We ran r2SCAN+D4 on BiLi₅S₄ in P2/m and found that its theoretical band-gap energy is 2.5 eV.
We ran DFT-HSE06 on W₂Sc₄Si₃C₃ in C2/c and found that its theoretical band-gap energy is 0.0 eV.
We ran DFT-r2SCAN on Pt₄Ni₃B₂ in C2/m and found that its theoretical band-gap energy is 0.0 eV.
We ran DFT-r2SCAN on TaCuN₂ in I4₁/amd and found that its theoretical band-gap energy is 0.8 eV. As measured, TaCuN2 (delafossite, R-3m) has a band gap of 1.5 eV (powder, diffuse reflectance).
We ran DFT-HSE06 on hcp Cd in P63/mmc (-1.5% uniaxial strain along [11-20]) and found that its theoretical band-gap energy is 0.0 eV. Experiment gives unstrained Cd (P63/mmc) a band gap of 0 eV (a metal, no gap).
We ran DFT-PBEsol on Ni₄Au₅ in C2/m (keeping the Pt₅Ni₄ lattice) and found that its theoretical band-gap energy is 0.0 eV.
We ran DFT-r2SCAN on Nb₄GaSe₈ in R3m and found that its theoretical band-gap energy is 0.3 eV. Measurements on Nb4GaSe8 (cubic lacunar spinel (high-temperature phase), F-43m) find a band gap of 0.12 eV (single crystal, four-probe dc resistivity).
We ran DFT-HSE06 on YOI in P4/nmm and found that its theoretical band-gap energy is 4.4 eV.
We ran WC on SrO in P42/mnm and found that its theoretical band-gap energy is 2.2 eV. In the lab, SrO (Fm-3m) shows a band gap of 5.8 eV.
We ran WC on Mn₂N in P6₃/mmc and found that its theoretical band-gap energy is 0.0 eV.
When UCa₂K₃O₆ in C2/m is calculated with DFT-HSE06, the theoretical band-gap energy is 4.0 eV.
When Fe2P2O7 in P21/c is calculated with DFT-HSE06, the theoretical band-gap energy is 4.1 eV.